Task: estimate the r2SCAN+DMFT at 600 K with U = 6.8 eV and a fixed double counting, paramagnetic result for Fe4Al2GeSi (P1, no. 1) (u: 6.8, double counting: fixed, bands: r2scan, kelvin: 600).
Answer: paramagnet's gap by DMFT 0.0 eV

Q: What does r2SCAN+DMFT at 600 K, paramagnetic give for RbBaNiIrO6 (R-3m) (double counting: following, kelvin: 600)?
A: The paramagnet's gap by DMFT is 0.0 eV, the paramagnet's largest lasting local moment along one axis by DMFT is 1.80 μB and the largest instantaneous local moment along one axis by DMFT is 1.86 μB.

Q: What does PBEsol+DMFT at 600 K with a fixed double counting, paramagnetic give for FeAlSi (P4mm)?
A: The paramagnet's gap by DMFT is 0.0 eV, the mass enhancement by DMFT is 1.24, the electronic heat capacity coefficient γ by DMFT, per formula unit is 3.5 mJ/(mol K²), the largest instantaneous local moment along one axis by DMFT is 1.61 μB and the paramagnet's largest lasting local moment along one axis by DMFT is 0.16 μB.

Task: estimate the PBEsol+DMFT at 600 K with a fixed double counting, paramagnetic result for CoNiIr2 (I-4m2, no. 119) (double counting: fixed, bands: pbesol, kelvin: 600).
Answer: paramagnet's gap by DMFT 0.0 eV, mass enhancement by DMFT 1.42, electronic heat capacity coefficient γ by DMFT, per formula unit 15.0 mJ/(mol K²), paramagnet's largest lasting local moment along one axis by DMFT 0.43 μB and largest instantaneous local moment along one axis by DMFT 1.55 μB

Q: What does r2SCAN+DMFT at 600 K with a fixed double counting, paramagnetic give for Mg2Rh5ZnB2 (P4/mbm)?
A: The paramagnet's gap by DMFT is 0.0 eV, the mass enhancement by DMFT is 1.10, the electronic heat capacity coefficient γ by DMFT, per formula unit is 6.9 mJ/(mol K²), the largest instantaneous local moment along one axis by DMFT is 1.14 μB and the paramagnet's largest lasting local moment along one axis by DMFT is 0.04 μB.

Q: What does r2SCAN+DMFT at 600 K with a fixed double counting, paramagnetic give for Mn3Fe4 (I4/mmm, no. 139)?
A: The paramagnet's gap by DMFT is 0.0 eV, the largest instantaneous local moment along one axis by DMFT is 3.26 μB and the lasting local moment by DMFT is 2.89 μB.

Q: What does r2SCAN+DMFT at 600 K with a fixed double counting, paramagnetic give for La3Rh2Ge4 (C2/m, no. 12)?
A: The paramagnet's gap by DMFT is 0.0 eV, the mass enhancement by DMFT is 1.03, the electronic heat capacity coefficient γ by DMFT, per formula unit is 9.5 mJ/(mol K²), the largest instantaneous local moment along one axis by DMFT is 1.21 μB and the paramagnet's largest lasting local moment along one axis by DMFT is 0.04 μB.

Task: estimate the PBEsol+DMFT at 300 K with a fixed double counting, paramagnetic result for Rb2Na2InTi4SbTe8 (Cm) (double counting: fixed, kelvin: 300).
Answer: paramagnet's gap by DMFT 0.0 eV, mass enhancement by DMFT 2.42, electronic heat capacity coefficient γ by DMFT, per formula unit 178.7 mJ/(mol K²), paramagnet's largest lasting local moment along one axis by DMFT 0.85 μB and largest instantaneous local moment along one axis by DMFT 1.71 μB

Q: What does PBEsol+DMFT at 600 K with U = 5.6 eV and a fixed double counting, paramagnetic give for Sc3Fe7B2 (R-3m) (u: 5.6, double counting: fixed, bands: pbesol, kelvin: 600)?
A: The paramagnet's gap by DMFT is 0.0 eV, the mass enhancement by DMFT is 2.15, the electronic heat capacity coefficient γ by DMFT, per formula unit is 119.1 mJ/(mol K²), the paramagnet's largest lasting local moment along one axis by DMFT is 0.99 μB and the largest instantaneous local moment along one axis by DMFT is 2.06 μB.

Q: What does PBEsol+DMFT at 600 K with a fixed double counting, paramagnetic give for Mn3Te4 (Cmmm, no. 65) (double counting: fixed, bands: pbesol, kelvin: 600)?
A: The paramagnet's gap by DMFT is 0.0 eV, the paramagnet's largest lasting local moment along one axis by DMFT is 4.10 μB and the largest instantaneous local moment along one axis by DMFT is 4.18 μB.

Q: What does r2SCAN+DMFT at 600 K with a fixed double counting, paramagnetic give for FeRhAl2 (P4/mmm, no. 123)?
A: The paramagnet's gap by DMFT is 0.0 eV, the largest instantaneous local moment along one axis by DMFT is 1.68 μB and the paramagnet's largest lasting local moment along one axis by DMFT is 0.52 μB.

Task: estimate the r2SCAN+DMFT at 600 K with J = 0 eV and a fixed double counting, paramagnetic result for NiPd2Cu (Fm-3m, no. 225) (j: 0.0, double counting: fixed, bands: r2scan, kelvin: 600).
Answer: paramagnet's gap by DMFT 0.0 eV, paramagnet's largest lasting local moment along one axis by DMFT 0.74 μB and largest instantaneous local moment along one axis by DMFT 1.02 μB

Task: estimate the PBEsol+DMFT at 600 K, paramagnetic result for Fe2Al2Se5 (P-3m1, no. 164) (double counting: following, kelvin: 600).
Answer: paramagnet's gap by DMFT 0.4 eV, paramagnet's largest lasting local moment along one axis by DMFT 3.78 μB and largest instantaneous local moment along one axis by DMFT 3.81 μB

Q: What does r2SCAN+DMFT at 600 K with a fixed double counting, paramagnetic give for Fe5Ga3Ge2 (Cmcm, no. 63)?
A: The paramagnet's gap by DMFT is 0.0 eV, the largest instantaneous local moment along one axis by DMFT is 2.06 μB and the paramagnet's largest lasting local moment along one axis by DMFT is 1.16 μB.

Task: estimate the r2SCAN+DMFT at 600 K, paramagnetic result for NiTi2O5 (Cmcm, no. 63) (double counting: following, kelvin: 600).
Answer: paramagnet's gap by DMFT 2.6 eV, paramagnet's largest lasting local moment along one axis by DMFT 1.86 μB and largest instantaneous local moment along one axis by DMFT 1.90 μB

Q: What does PBEsol+DMFT at 600 K, paramagnetic give for RuTaO4 (Cmmm, no. 65) (double counting: following, bands: pbesol, kelvin: 600)?
A: The paramagnet's gap by DMFT is 0.0 eV, the paramagnet's largest lasting local moment along one axis by DMFT is 0.86 μB and the largest instantaneous local moment along one axis by DMFT is 1.38 μB.

Task: estimate the r2SCAN+DMFT at 600 K with U = 5 eV, J = 0.64 eV and a fixed double counting, paramagnetic result for MoMnRh6 (P-6m2, no. 187) (u: 5.0, j: 0.64, double counting: fixed, bands: r2scan, kelvin: 600).
Answer: paramagnet's gap by DMFT 0.0 eV, paramagnet's largest lasting local moment along one axis by DMFT 2.51 μB and largest instantaneous local moment along one axis by DMFT 3.05 μB

Q: What does r2SCAN+DMFT at 600 K with a fixed double counting, paramagnetic give for Nb2Mn4Ga3C3 (Cmcm, no. 63) (double counting: fixed, bands: r2scan, kelvin: 600)?
A: The paramagnet's gap by DMFT is 0.0 eV, the paramagnet's largest lasting local moment along one axis by DMFT is 1.21 μB and the largest instantaneous local moment along one axis by DMFT is 2.29 μB.

Q: What does r2SCAN+DMFT at 600 K with U = 5.3 eV and a fixed double counting, paramagnetic give for DyCr2Si2C (P4/mmm, no. 123) (u: 5.3, double counting: fixed, bands: r2scan, kelvin: 600) (remark: 4f levels left out; 4f moments left out)?
A: The paramagnet's gap by DMFT is 0.0 eV, the mass enhancement by DMFT is 1.42, the electronic heat capacity coefficient γ by DMFT, per formula unit is 13.3 mJ/(mol K²), the paramagnet's largest lasting local moment along one axis by DMFT is 0.38 μB and the largest instantaneous local moment along one axis by DMFT is 1.87 μB.

Task: estimate the r2SCAN+DMFT at 600 K with a fixed double counting, paramagnetic result for orthorhombic cobalt ditelluride (Pnnm, no. 58) (double counting: fixed, bands: r2scan, kelvin: 600).
Answer: paramagnet's gap by DMFT 0.0 eV, paramagnet's largest lasting local moment along one axis by DMFT 0.58 μB and largest instantaneous local moment along one axis by DMFT 1.44 μB
In experiments on CoTe2 (Pnnm), the band gap is 0 eV (a metal, no gap).

Q: What does r2SCAN+DMFT at 600 K with a fixed double counting, paramagnetic give for Y2FeCo2 (Cmce, no. 64) (double counting: fixed, bands: r2scan, kelvin: 600)?
A: The paramagnet's gap by DMFT is 0.0 eV, the paramagnet's largest lasting local moment along one axis by DMFT is 1.39 μB and the largest instantaneous local moment along one axis by DMFT is 2.15 μB.

Q: What does PBEsol+DMFT at 600 K with J = 0.1 eV and a fixed double counting, paramagnetic give for Pd2NiIn (Fm-3m, no. 225) (j: 0.1, double counting: fixed, kelvin: 600)?
A: The paramagnet's gap by DMFT is 0.0 eV, the mass enhancement by DMFT is 2.10, the electronic heat capacity coefficient γ by DMFT, per formula unit is 9.3 mJ/(mol K²), the paramagnet's largest lasting local moment along one axis by DMFT is 0.40 μB and the largest instantaneous local moment along one axis by DMFT is 1.00 μB.

Q: What does PBEsol+DMFT at 600 K with a fixed double counting, paramagnetic give for Co2ZnAl (Fm-3m, no. 225) (double counting: fixed, kelvin: 600)?
A: The paramagnet's gap by DMFT is 0.0 eV, the mass enhancement by DMFT is 1.50, the electronic heat capacity coefficient γ by DMFT, per formula unit is 6.2 mJ/(mol K²), the paramagnet's largest lasting local moment along one axis by DMFT is 0.20 μB and the largest instantaneous local moment along one axis by DMFT is 1.34 μB.

Q: What does PBEsol+DMFT at 600 K with a fixed double counting, paramagnetic give for HfTiMnNiSi2 (P31m, no. 157)?
A: The paramagnet's gap by DMFT is 0.0 eV, the mass enhancement by DMFT is 1.73, the electronic heat capacity coefficient γ by DMFT, per formula unit is 20.0 mJ/(mol K²), the instantaneous local moment by DMFT is 2.3 μB and the lasting local moment by DMFT is 1.08 μB.

Task: estimate the PBEsol+DMFT at 600 K with a fixed double counting, paramagnetic result for V3PdAu2 (C2/m, no. 12) (double counting: fixed, bands: pbesol, kelvin: 600).
Answer: paramagnet's gap by DMFT 0.0 eV, mass enhancement by DMFT 1.73, electronic heat capacity coefficient γ by DMFT, per formula unit 39.8 mJ/(mol K²), paramagnet's largest lasting local moment along one axis by DMFT 0.78 μB and largest instantaneous local moment along one axis by DMFT 2.10 μB

Task: estimate the r2SCAN+DMFT at 600 K with a fixed double counting, paramagnetic result for MoZn3 (Pm-3m, no. 221).
Answer: paramagnet's gap by DMFT 0.0 eV, mass enhancement by DMFT 1.10, electronic heat capacity coefficient γ by DMFT, per formula unit 2.0 mJ/(mol K²), largest instantaneous local moment along one axis by DMFT 1.61 μB and paramagnet's largest lasting local moment along one axis by DMFT 0.05 μB

Task: estimate the PBEsol+DMFT at 600 K with a fixed double counting, paramagnetic result for TiMoB2 (Amm2).
Answer: paramagnet's gap by DMFT 0.0 eV, mass enhancement by DMFT 1.10, electronic heat capacity coefficient γ by DMFT, per formula unit 1.8 mJ/(mol K²), largest instantaneous local moment along one axis by DMFT 1.72 μB and paramagnet's largest lasting local moment along one axis by DMFT 0.00 μB

Task: estimate the r2SCAN+DMFT at 600 K with a fixed double counting, paramagnetic result for Mn5Ga (Cmmm, no. 65).
Answer: paramagnet's gap by DMFT 0.0 eV, largest instantaneous local moment along one axis by DMFT 3.43 μB and paramagnet's largest lasting local moment along one axis by DMFT 3.15 μB

Q: What does PBEsol+DMFT at 600 K with a fixed double counting, paramagnetic give for Fe10AlB3 (Fm-3m, no. 225)?
A: The paramagnet's gap by DMFT is 0.0 eV, the mass enhancement by DMFT is 2.85, the electronic heat capacity coefficient γ by DMFT, per formula unit is 292.5 mJ/(mol K²), the largest instantaneous local moment along one axis by DMFT is 2.17 μB and the paramagnet's largest lasting local moment along one axis by DMFT is 1.35 μB.

Task: estimate the r2SCAN+DMFT at 600 K with a fixed double counting, paramagnetic result for Co2PS3 (P21).
Answer: paramagnet's gap by DMFT 0.0 eV, largest instantaneous local moment along one axis by DMFT 1.39 μB and paramagnet's largest lasting local moment along one axis by DMFT 0.59 μB

Task: estimate the r2SCAN+DMFT at 600 K with J = 1 eV and a fixed double counting, paramagnetic result for ScZrFe4 (F-43m, no. 216) (j: 1.0, double counting: fixed, bands: r2scan, kelvin: 600).
Answer: paramagnet's gap by DMFT 0.0 eV, paramagnet's largest lasting local moment along one axis by DMFT 1.15 μB and largest instantaneous local moment along one axis by DMFT 2.15 μB

Task: estimate the PBEsol+DMFT at 600 K, paramagnetic result for LaCr2Th2N6 (I4/mmm, no. 139) (double counting: following, bands: pbesol, kelvin: 600).
Answer: paramagnet's gap by DMFT 0.0 eV, mass enhancement by DMFT 1.80, electronic heat capacity coefficient γ by DMFT, per formula unit 25.2 mJ/(mol K²), paramagnet's largest lasting local moment along one axis by DMFT 0.78 μB and largest instantaneous local moment along one axis by DMFT 2.03 μB